Calculated properties

formula; space group; system; theory; remark; result; measured
triclinic BaAuS6; P-1; -; r2SCAN+rVV10; -; "bulk over shear modulus 1.61; longitudinal sound speed 3.38 km/s; transverse sound speed 1.97 km/s; mean sound speed 2.19 km/s; Debye temperature 225 K; minimum lattice thermal conductivity 0.49 W/(m K)"; -
rhombohedral Cu3TaTe3S; R3m; temperature: 300; Boltzmann equation in PET-MAD, on a structure that the potential relaxed and DFT didn't; -; "share of the lattice thermal conductivity that is tunnelling between modes at 300 K by the Boltzmann equation in a learned potential 0.95 %; share of the heat-carrying phonons' scattering that is by four-phonon collisions at 300 K by the Boltzmann equation in a learned potential 11.8 %; free path beyond which half of the heat is carried at 300 K by the Boltzmann equation in a learned potential 117.2 nm; lattice thermal conductivity along a at 300 K by the Boltzmann equation in a learned potential 5.00 W/(m K); lattice thermal conductivity along b at 300 K by the Boltzmann equation in a learned potential 5.00 W/(m K); lattice thermal conductivity along c at 300 K by the Boltzmann equation in a learned potential 5.06 W/(m K)"; -
SrV3NSe4; Amm2; -; DFT (r2SCAN); -; formation energy -1.12 eV per atom; -
hexagonal boron nitride; -; +1.5% shear strain between [0001] and [1-100]; rev-vdW-DF2; "doubtful: the differences between the cells may be largely numerical noise or rounding; without LO-TO splitting"; highest zone-center phonon frequency 1352 cm⁻¹; unstrained BN (hexagonal, AA' stacking, P63/mmc): highest zone-centre phonon = 1367 cm⁻¹ (infrared spectroscopy)